Within r2SCAN+D4, C6H10O6 (C2) (at 6 GPa) (remark: doubtful) is found to have a mean electron mass of 5.30 electron masses.

monoclinic AgCuS3 (C2/c) was studied in r2SCAN, where its density equals 4.54 g/cm³, its energy above competing phases equals 128 meV/atom, its cohesive energy equals 3.16 eV/atom and its states at Fermi level equals 0.38 per eV per atom.

Within r2SCAN, a germanium substitutional on aluminum in tetragonal NiCu2Al (I4/mmm) (11.1% Ge doping) is found to have a lattice constant a of 3.513 Å, a lattice constant c of 7.562 Å, a mean distance from the doped site to its 12 nearest neighbours of 2.549 Å and a change in volume per atom of 0.153 %.

Within r2SCAN, tetragonal Hf2RuAu3 (P4mm) is found to have a states at the Fermi level per eV per atom of its element (Hf 5d) of 0.27, a states at the Fermi level per eV per atom of its element (Ru 4d) of 0.20 and a states at the Fermi level per eV per atom of its element (Au 5d) of 0.025.

Within r2SCAN, tetragonal barium trisulfide (BaS3) (P-421m) is found to have a volume of 25 Å³ per atom. As measured, BaS3 (P21212) has a volume of 24.16 Å³/atom (diffraction).

Within r2SCAN, orthorhombic TbCoGa (Pnma) is found to have a field gradient Vzz (Co) of 3.99 ×10²¹ V/m², a field gradient's asymmetry (Co) of 0.08, a quadrupole coupling size (Co) of 40.5 MHz, a highest NQR line (Co) of 8.67 MHz, a field gradient Vzz (Ga) of -6.65 ×10²¹ V/m² and a field gradient's asymmetry (Ga) of 0.58.

Sc2MgMn (P4/mmm) was studied in r2SCAN, where its resistivity times mean free path along worst axis equals 15.5 ×10⁻¹⁶ Ω m² and its spin polarisation of current equals 58 %.

hexagonal YAuGe (P63mc) was studied in r2SCAN, where its plasma frequency equals 1.20 eV, its rms Fermi velocity equals 2.83 ×10⁵ m/s, its resistivity times mean free path equals 139 ×10⁻¹⁶ Ω m², its lowest plasma frequency equals 0.80 eV, its highest plasma frequency equals 1.36 eV and its resistivity times mean free path along best axis equals 109 ×10⁻¹⁶ Ω m².

Within r2SCAN, orthorhombic Y4Rh3Ge (Pmm2) is found to have an energy of formation of -0.9 eV per atom.

A neutral missing boron atom in cubic Sc3SnB (Pm-3m) (B-rich conditions) was studied in r2SCAN, where its defect formation energy equals 1.4 eV.

Within LAK, orthorhombic PdPtS2 (Pmmm) (remark: doubtful: it includes the strain energy of another functional's geometry) is found to have an energy of formation of -0.6 eV per atom.

Within r2SCAN, the (110) surface of Ti6Rh7Al16 (Fm-3m) (ending in TiAl2 (out of Ti2Al2) over 2 Al) is found to have a work function of 4.5 eV.

Within DD-RSH-CAM, a native aluminum interstitial in orthorhombic aluminum molybdate is found to have a transition level above valence band (+3/+2) of 3.26 eV and a transition level below conduction band (+3/+2) of 4.22 eV.

Within r2SCAN, monoclinic Ce2SbS5Br (P21/c) is found to have an energy of formation of -1.6 eV per atom.

Ag6VF12 (R-3) was studied in r2SCAN, where its bulk over shear modulus equals 9.88, its longitudinal sound speed equals 3.11 km/s, its transverse sound speed equals 0.93 km/s, its mean sound speed equals 1.06 km/s, its Debye temperature equals 128 K and its minimum lattice thermal conductivity equals 0.46 W/(m K).

tetragonal TiAg2Al5 (I4/mmm) was studied in vdW-DF-cx, where its energy of formation equals -0.2 eV per atom.